Computed values

Ba₄N₂HCl (R-3m, #166) was studied in r2SCAN meta-GGA, where its V/N equals 25.9 Å^3/atom.
RhCo₃P (Pm-3m, #221) was studied in PET-OMat-S (machine-learned potential), where its V/N equals 13.7 Å^3/atom.
Ca₃WO₆ (P2₁/c, #14) (at p = 4.5 GPa) was studied in PET-MAD-S 1.6 (machine-learned potential), where its V/N equals 12.4 Å^3/atom. In the lab, Ca3WO6 (P21/c) at ambient pressure shows a volume of 12.91 Å³/atom (diffraction).
CuMnAsO₆ (P-31c, #163) was studied in r2SCAN+U, where its V/N equals 9.5 Å^3/atom.
Rb₂NiBr₅ (I4mm, #107) was studied in MS1, where its V/N equals 36.2 Å^3/atom.
Within r2SCAN+rVV10, Ca₂(O₂)Br₂ (C2/m, #12) is found to have a V/N of 21.4 Å^3/atom.
Y₂HfIn₃ (P4/mmm, #123) was studied in r2SCAN meta-GGA, where its V/N equals 24.4 Å^3/atom.
PrTaO₄ (P2₁/c, #14) was studied in r2SCAN meta-GGA, where its V/N equals 13.4 Å^3/atom.
ScInAl2N4 (P-4m2) (at 7.5 GPa) was studied in DFT (PBEsol), where its V/N equals 12.0 Å^3/atom.
Mg2Ru5GeB2 (P4/mbm) was studied in r2SCAN meta-GGA, where its V/N equals 12.7 Å^3/atom.
Within r2SCAN meta-GGA, AgSnSe₂ (R-3m, #166) is found to have a V/N of 23.1 Å^3/atom.
Within rVV10, C₁₆H₈Se₃ (P2₁2₁2₁, #19) is found to have a V/N of 11.7 Å^3/atom.
Within r2SCAN meta-GGA, Er₂Ni₂₁B₆ (Fm-3m, #225) is found to have a V/N of 10.1 Å^3/atom.
Within r2SCAN+U, La2FeCrO6 (P21/c) is found to have a V/N of 12.0 Å^3/atom.
colquiriite-type LiSrAlF₆ was studied in RPBE, where its V/N equals 14.0 Å^3/atom.
Within HSE06 hybrid DFT, Cs3LuH6 (P-1) is found to have a V/N of 24.4 Å^3/atom.
TiSi₄C₅ (I-4, #82) was studied in DFT (PBEsol), where its V/N equals 10.8 Å^3/atom.
Ba₂Ag₇Zn (P-4m2, #115) was studied in r2SCAN meta-GGA, where its V/N equals 24.7 Å^3/atom.
Ca2TeAt2 (P-3m1) was studied in r2SCAN+rVV10, where its V/N equals 38.6 Å^3/atom.
Within DFT (PBEsol), Sr₂ZrTiO₆ (C2/m, #12) is found to have a V/N of 12.7 Å^3/atom.
wurtzite GaP (P63mc) was studied in PET-OMAD-S (machine-learned potential), where its V/N equals 20.1 Å^3/atom. In the lab, GaP (F-43m) shows a volume of 20.24 Å³/atom (diffraction).
Zn₂GeSiN₄ (I-42m, #121) (-1% axial strain in the [001] direction) was studied in AM05, where its V/N equals 10.7 Å^3/atom.
Within r2SCAN+rVV10, MnCuZn₆ (P4/mmm, #123) (ε_biax = -1% in the (001) plane) is found to have a V/N of 13.3 Å^3/atom.
KAu₃S₂ (P-3m1, #164) was studied in r2SCAN+rVV10, where its V/N equals 25.4 Å^3/atom.